K2Mn2C12O12·2H2O (space group P21/c) by r2SCAN+rVV10 -> Neel temperature 8.3 K, MFA critical temperature Tc 17 K, Weiss constant θ -19 K, spin-wave bandwidth 1.7 meV, maximum spin-wave velocity 0.98 km/s, magnon velocity (minimum) 0.41 km/s
SrLaMo2O8 (space group I-4, tetragonal) by r2SCAN+U -> Neel temperature 2.4 K, MFA critical temperature Tc 5.7 K, Weiss constant θ -4.0 K
CaAgF5 (space group P-1, triclinic) by r²SCAN -> Neel temperature 16 K, MFA critical temperature Tc 34 K, Weiss constant θ -32 K, spin-wave bandwidth 9.0 meV, maximum spin-wave velocity 7.9 km/s, magnon velocity (minimum) 1.6 km/s
Fe2(C2O4)(HPO4)2·2H2O (space group P-1) by r2SCAN+U+rVV10 -> Neel temperature 8.5 K, MFA critical temperature Tc 48 K, Weiss constant θ -58 K
Cu2OF2 (space group Fddd) by r2SCAN+U -> Neel temperature 46 K, MFA critical temperature Tc 79 K, Weiss constant θ -24 K, spin-wave bandwidth 52 meV, maximum spin-wave velocity 20 km/s
Ba2CuUO6 (space group I4/m, tetragonal) by r2SCAN+U -> Neel temperature 4.2 K, MFA critical temperature Tc 7.7 K, Weiss constant θ 0.96 K, spin-wave bandwidth 6.2 meV, maximum spin-wave velocity 2.0 km/s
Fe2Pt2O7 (space group Fd-3m, cubic) by r²SCAN -> Neel temperature 33 K
Tl2ReI2Br4 (space group C2/m, monoclinic) by r2SCAN+rVV10 -> Neel temperature 24 K, MFA critical temperature Tc 45 K, Weiss constant θ -92 K, spin-wave bandwidth 12 meV, maximum spin-wave velocity 9.1 km/s, magnon velocity (minimum) 1.2 km/s
YFe2Si3 (space group Cmcm, orthorhombic) by r²SCAN -> Neel temperature 556 K, MFA critical temperature Tc 988 K, Weiss constant θ 803 K, spin-wave bandwidth 668 meV
KGdSe4 (space group P4/nbm, tetragonal) by r2SCAN+rVV10 -> Neel temperature 2.1 K, MFA critical temperature Tc 8.4 K, Weiss constant θ -16 K, spin-wave bandwidth 0.57 meV, maximum spin-wave velocity 0.22 km/s
Ba6ZnRu2O12 (space group C2/m) by r²SCAN -> Neel temperature 58 K, MFA critical temperature Tc 295 K, Weiss constant θ -311 K
Zr2Co2Ga (space group C2/c, monoclinic) by r²SCAN -> Neel temperature 157 K, MFA critical temperature Tc 387 K, Weiss constant θ 221 K, spin-wave bandwidth 671 meV, maximum spin-wave velocity 42 km/s
orthorhombic YFeO3 (space group Pnma) by r²SCAN -> Neel temperature 610 K, MFA critical temperature Tc 829 K, Weiss constant θ -773 K, spin-wave bandwidth 95 meV, maximum spin-wave velocity 33 km/s [experiment: Néel temperature 640 K]
RbKFe2Cl6 (space group C2/c, monoclinic) by r2SCAN+U+rVV10 -> Neel temperature 6.5 K, MFA critical temperature Tc 26 K, Weiss constant θ -28 K
Al2VBr8 (space group C2/m, monoclinic) by r2SCAN+U+rVV10 -> Neel temperature 1.7 K, MFA critical temperature Tc 3.6 K, Weiss constant θ -3.7 K, spin-wave bandwidth 0.62 meV, maximum spin-wave velocity 0.54 km/s, magnon velocity (minimum) 0.13 km/s
CuCrS2 (space group P3m1, trigonal) by r²SCAN -> Neel temperature 144 K, MFA critical temperature Tc 224 K, Weiss constant θ 175 K, spin-wave bandwidth 56 meV, maximum spin-wave velocity 3.8 km/s [experiment: CuCrS2 (R3m): Curie-Weiss temperature -118.5 K (for Cr, from the magnetic susceptibility, on a powder); CuCrS2 (R3m): Néel temperature 39 K]